CoCsO₂ (space group C2/c), transition: Néel by PBE+U linear response, Monte Carlo -> AFM transition temperature T_N from linear-response Jij 723 K [experiment: CoCsO2 (Cmce): Néel temperature 423.7 K (by muon-spin relaxation)]
Al2PAs (space group P-4m2) by HSE06@PBE -> computed min. direct gap 2.143 eV
PdBe₅ (space group F4̄3m) by r2SCAN (remark: doubtful: it includes the strain energy of another functional's geometry) -> formation enthalpy -0.3 eV atom⁻¹
zircon-type HfSiO₄, at p = 12 GPa by GLLB-SC (remark: doubtful) -> directional harmonic mean hole mass ⟨1/mh*⟩⁻¹ 1.971 m0
ScOF (space group R3̄m) by r2SCAN -> mass density 4.09 g/cm3, atomisation energy per atom 6.58 eV atom⁻¹
MoSi₂O₉As (space group Pc) by r2SCAN+U -> formation enthalpy -2.3 eV atom⁻¹
Al₂YScN₄ (space group R3m) by PET-MAD-S 1.6 (machine-learned potential) -> elastic stiffness c44 144.5 GPa, Poisson's ratio (Hill) 0.220, polycrystalline longitudinal elastic wave velocity vl 8.981 km s⁻¹, S-wave velocity of the polycrystalline material 5.383 km s⁻¹, ΘD (elastic) 808.0 K
WMgBa₂S₆ (space group Fm3̄m) by HSE06 -> computed min. direct gap 0.476 eV
TaSTe (space group R3m), sheet, 1 layer by r2SCAN+rVV10 (remark: doubtful) -> vacuum work function 5.0 eV
hexagonal close-packed Zn, under uniaxial strain of +3.6% in the [112̄0] direction, other dimensions fixed by PBE -> density of states within about 0.2 eV of the Fermi energy 0.243 states/eV per atom, mean Fermi velocity ⟨vF⟩ 12.73 10⁵ m/s
Fe₂RbF₇ (space group P4/mmm) by r2SCAN+U -> maximum local magnetic moment 3.93 μ_B, saturation magnetization 0.00 T, energy advantage of parallel spin alignment over the best alternative arrangement -112 meV per magnetic atom
PbGa₄Hf₅ (space group Cmcm) by r2SCAN -> formation enthalpy -0.4 eV atom⁻¹